| Formula | Symmetry | Case | Functional | Remark | Result | measured |
|---|---|---|---|---|---|---|
| K2NiF4-type rubidium tetrachlorocadmate | - | - | HSE06+BSE | - | electron–hole binding energy of the lowest direct excitonic state 0.857 eV; energy of the lowest optically active exciton 4.112 eV; n(589 nm) with excitonic effects 1.822 | - |
| gamma-iron(III) oxyhydroxide | Cmc2₁ | - | HSE | - | theoretical minimum direct band gap 3.32 eV | - |
| C12H8Cu3N14O6 | P-1 | - | r2SCAN+rVV10 | - | energy above the ground-state hull 440 meV/atom; cohesive energy (E_coh) 4.83 eV atom⁻¹; mass density 2.21 g/cc | - |
| Pb3Sn3Se2Te4 | C2/m | +3% biaxial strain in the (010) plane | GGA-PBEsol | doubtful: differences from other cells or methods may come from unequal k-meshes, smearings or other settings | lowest q = 0 optical phonon frequency ν_opt (minus sign if imaginary) -44.84 cm-1 | - |
| BaRh₃Si₆ | Cmcm | - | r²SCAN | - | (ρλ)_max (worst transport axis) 117 ×10⁻¹⁶ Ω m² | - |
| ordered ZnSnSb₀.₅P₁.₅ | C2 | free carriers (electrons) | r2SCAN with spin–orbit coupling | The undoped crystal's own electrons and holes change the coefficient by 10 μV/K or more up to 10¹⁸ per cm³ at 900 K, and the second set's often at heavier doping and lower temperature too. Those values hang on the gap, and on giving electrons and holes the same relaxation time. r2SCAN usually makes a gap too narrow. HSE06 gives these bands a gap of 1.00 eV | S at carrier concentration 1e+18 cm⁻³ and T = 300 K -202 μV K⁻¹; S at carrier concentration 1e+19 cm⁻³ and T = 300 K -107 μV K⁻¹; S at carrier concentration 1e+20 cm⁻³ and T = 300 K -62 μV K⁻¹ | - |
| Y₂ZrO₅ | Pnma | at 600 K | r²SCAN | - | phonon thermal conductivity in the a direction inside one 100 nm grain 2.6 W m-1 K-1; lattice contribution to the thermal conductivity along b within one grain of size 100 nm 3.6 W m-1 K-1; κL along c in a single 100 nm grain 3.1 W m-1 K-1 | - |
| Sr₂YRh₄Sn₃(001) surface | P4̄m2 | Sr termination above Sn and, on the other side, Rh termination above YSn | r²SCAN | - | mean surface excess energy per unit area 0.96 J/m^2; mean direction-averaged surface stress (tensile positive) -0.2 N/m | - |
| P6/mmm ScB2(10-11) on Fm-3m Au(100), fit 2 | - | - | r2SCAN+rVV10 | - | work of separation 2.96 J/m^2; minimum interfacial distance 2.18 angstrom; contact potential Vc -1.41 eV | - |
| RuAl2 | I4/mmm | - | r²SCAN | - | bulk modulus B0 185 GPa | - |
| In₀.₈₇₅Ga₀.₁₂₅As₀.₄₃₇₅Sb₀.₅₆₂₅/AlSb heterojunction, pseudomorphic on InAs(001) | - | - | HSE06 with spin–orbit coupling | - | conduction-band edge of AlSb above that of In₀.₈₇₅Ga₀.₁₂₅As₀.₄₃₇₅Sb₀.₅₆₂₅ 1.019 eV; valence-band edge of In₀.₈₇₅Ga₀.₁₂₅As₀.₄₃₇₅Sb₀.₅₆₂₅ above that of AlSb 0.318 eV; theoretical bandgap of In₀.₈₇₅Ga₀.₁₂₅As₀.₄₃₇₅Sb₀.₅₆₂₅ 0.082 eV; theoretical bandgap of AlSb 1.419 eV | - |
| FeTe | P63/mmc | - | GGA-PBEsol | - | volume 17.3 A^3/atom | volume 17.67 Å³/atom (diffraction) |
| Hf4In2CP | P-3m1 | - | r²SCAN | - | reflectance at a wavelength of 450 nm 48 %; reflectance at a wavelength of 550 nm 50 %; reflectance at a wavelength of 633 nm 52 %; reflectance at a wavelength of 650 nm 52 % | - |
| monoclinic InGa₃N₄(010) [wurtzite (11-20)]/cubic Si(100) | - | - | r2SCAN+rVV10 | - | work of separation 2.42 J/m^2; minimum interfacial distance 1.77 angstrom; interface dipole -0.868 eV | - |
| ZrCoIn₅ | P4/mmm | - | r²SCAN | - | bulk modulus B0 92 GPa | - |
| BeZnGe2As4 | P-42c | (110) surface | r²SCAN | - | electron work function 5.24 eV | - |
| Zn₃AsIBr₂ | Pm | - | r2SCAN+rVV10 | - | magnitude of the I quadrupole coupling constant 445 MHz; highest zero-field quadrupole resonance frequency of the I nuclei 133 MHz | - |
| CrV2Se6 | C2/m | - | r2SCAN+rVV10 | - | logarithmic derivative of the magnetic moment with respect to volume 0.33; bulk modulus B 32.9 GPa | - |
| VHfTaC₃ | Imm2 | - | PET-OMAD-S (machine-learned potential) | - | lowest q = 0 optical phonon frequency ν_opt (minus sign if imaginary) 138.6 cm-1 | - |
| Sr3LaB24 | Cmmm | - | r²SCAN | - | luminous transmittance of a 10 nm thick film 70 %; spectral width of the hyperbolic regime 0.00 eV; interband ε2 averaged over 800–2500 nm 1.5 | - |
| Sr₂La₂MgMnO₈ | Pmm2 | - | a test of r2SCAN's magnetic order (no splitting calculated) | not an altermagnet | average altermagnetic spin splitting (HSE06) 0.000 eV | - |
| BaHg₂F₆ | P3̄1m | - | r²SCAN | - | electron effective mass 0.66 m_e | - |
| Hf₄In₂CN | P3̄m1 | - | r²SCAN | - | ε2 at 3 eV excluding the intraband (Drude) term 13; ε2 at 5 eV excluding the intraband (Drude) term 8.5 | - |
| Fe2Ru9Ag | P4/mmm | - | PBEsol+DMFT | - | maximum long-time d-shell magnetic moment in the paramagnetic phase 0.857 μ_B; largest instantaneous d-electron local moment 2.091 μ_B; quasiparticle mass enhancement 1.518 | - |
| YMgSn₂ | P4/mmm | - | r²SCAN | - | ε2 at 3 eV excluding the intraband (Drude) term 12; ε2 at 5 eV excluding the intraband (Drude) term 8.6 | - |
| Cs₃Pu₂Cl₇ | I4/mmm | - | r2SCAN+rVV10 | - | magnetic moment per atom 1.00 μ_B/atom | - |
| Ba₄IrAu | I4/mcm | - | r²SCAN | - | mean Bader basin volume V_Bader of Ba 33.8 Å^3; mean Bader basin volume V_Bader of Ir 47.2 Å^3; mean Bader basin volume V_Bader of Au 49.8 Å^3 | - |
| Pd₄Pt₂Sn | C2/m | - | r²SCAN | - | optical absorption per unit volume of a small spherical particle in water between 400 and 700 nm 17 μm²/μm³; optical absorption per unit volume of a small spherical particle in water between 700 and 1350 nm 3.3 μm²/μm³ | - |
| Co₅NiB₂ | Pmn2₁ | - | GGA-PBEsol | - | a-axis lattice constant 6.530 angstrom; b 5.121 angstrom; lattice parameter c 4.321 angstrom | - |
| Ag₂HgGeS₄ | Pc | - | r²SCAN | signs depend on the cell's orientation | d31 0.2 pC/N; d32 -0.7 pC/N; d33 0.4 pC/N; d35 15.5 pC/N | - |
| ordered CsRu₂As₁.₅P₀.₅ | Amm2 | - | GGA-PBEsol | - | density of states within about 0.2 eV of the Fermi energy 0.608 states/eV per atom | - |
| CsK2AsTe3 | P213 | temperature: 300 | Boltzmann equation in PET-MAD, on a structure that the potential relaxed and DFT didn't | - | MLIP-BTE fraction of phonon thermal conductivity arising from intermode tunneling at room temperature 31.58 %; 4ph share of the total scattering rate of heat-carrying phonons at room temperature (phonon BTE with an ML potential) 13.1 %; Λ50 at room temperature (phonon BTE, MLIP) 13.1 nm; BTE-calculated a-axis lattice thermal conductivity κL at room temperature using a machine learning potential (MLP) 0.26 W m-1 K-1; lattice thermal conductivity along the b axis at room temperature from the Boltzmann transport equation with a machine-learning potential 0.26 W m-1 K-1; c-axis κ_lat at room temperature from Boltzmann transport with a machine-learned force field 0.26 W m-1 K-1 | - |